Computed values

lautite (CuAsS) (Pnma, orthorhombic), (010) slab, 7.5 Å thin film / PBE (remark: doubtful: it includes the strain energy of another functional's geometry) / surface energy σ: 0.41 J/m^2
bcc V / PBEsol / a-axis lattice constant: 2.960 Å / density: 6.525 g/cc / average distance from each atom to its closest neighbor: 2.563 Å / smallest first-neighbour distance of vanadium: 2.563 Å / longest V bond length in the first coordination shell: 2.563 Å [measured: a = 3.039 Å (bcc, 298 K), density 6.1 g/cm³ (bcc)]
UBeB12 (F-43m, cubic) / r2SCAN / net magnetic moment μ: 0.00 μB per atom
TiOF (P2_1/m, monoclinic) / r2SCAN+rVV10 / density: 4.07 g/cc / decomposition energy (negative if stable): 94 meV atom⁻¹ / cohesive energy: 6.22 eV/atom [measured: TiOF (rutile, P42/mnm): density 4.22 g/cm³ (X-ray density, X-ray cell)]
Sr2FeH6 (Fm-3m) / PBE / density: 3.82 g/cc / cohesive energy: 2.93 eV/atom
Tl2HgSnSe4 (I-42m, tetragonal) / r2SCAN / high-frequency dielectric constant ε∞: 9.27
In2GaAl3N6 (Cm, monoclinic), -0.75% (001) biaxial strain / PBE+D3 / effective mass of electrons: 0.19 m0
double perovskite Cs2AgInBr6 (Fm-3m) / r2SCAN / density: 4.75 g/cc / decomposition energy (negative if stable): -7 meV atom⁻¹ / cohesive energy: 2.84 eV/atom
MnAlSi (Fdd2, orthorhombic), NM calculation / r2SCAN / elastic shear modulus: 130 GPa / modulus of elasticity in tension: 318 GPa
RuAs2O6 (P-31m, trigonal) / r2SCAN / net magnetic moment μ: 0.00 μB per atom
V3RhH (P4_2/mmc, tetragonal) / r2SCAN+rVV10 / density: 7.66 g/cc / decomposition energy (negative if stable): 55 meV atom⁻¹ / cohesive energy: 4.87 eV/atom / electronic DOS g(EF): 0.71 per eV per atom
BaFePdAs2 (I4/mmm, tetragonal), transition: Néel / PBE force theorem / θCW (magnetic force theorem): -864 K / magnon bandwidth from the magnetic force theorem: 278 meV / magnon velocity from the magnetic force theorem: 96.2 km/s
KAlSi (F-43m) / PBEsol (remark: doubtful: the gap is so narrow that the bands may be inverted) / effective mass of electrons: 0.03 m0
U5IrBi3 (P6_3/mcm, hexagonal) / PBE / volume: 26.4 Å^3/atom
AlAsCl6 (P-3, trigonal) / r2SCAN+rVV10 / net magnetic moment μ: 0.00 μB per atom
ScNi (Cmcm) / LDA / volume: 15.3 Å^3/atom [measured: ScNi (Pm-3m): volume 15.94 Å³/atom (diffraction)]
WMo (Cmmm), +1.6% uniaxial strain along [001] / AM05 / theoretical Eg: 0.00 eV
MgMoN2 (P6_3/mmc, hexagonal), (0001) slab / r2SCAN / surface energy σ: 2.73 J/m^2
PtCuAl (P3m1, trigonal) / EAM (force field) (remark: doubtful: it relaxed to a cell whose proportions differ from the given one's by over 8%) / softest optical mode frequency at q = 0 (negative if unstable): 79.58 cm⁻¹
ordered Mg0.5Zn0.5Se (R-3m, rhombohedral), neutral antisite Mg on the Zn sublattice, supercell size: 28 atoms, reference: pure elements / PBE / formation energy E_f: -1.74 eV
NaTlCr2O8 (I-4, tetragonal) / r2SCAN / density: 5.38 g/cc / decomposition energy (negative if stable): 43 meV atom⁻¹ / cohesive energy: 4.35 eV/atom
Hg2GeO4 (Fddd) / r2SCAN / maximum eigenvalue of the hole effective-mass tensor: 6.61 m0 / VB1–VB2 splitting at the VBM: 0.31 eV / minimum energy separation to the next conduction band for states near the CBM: 2.68 eV / minimum splitting between the top two valence bands near the VBM: 0.00 eV / absolute CBM offset between spin channels: 0.00 eV / splitting between the spin-up and spin-down valence band maxima: 0.00 eV
ErFe2B2 (I4/mmm) / r2SCAN / density: 8.81 g/cc / decomposition energy (negative if stable): 35 meV atom⁻¹ / electronic DOS g(EF): 0.29 per eV per atom
LiBeN (P63mc) / r2SCAN+rVV10 / elastic shear modulus: 90.6 GPa / modulus of elasticity in tension: 217 GPa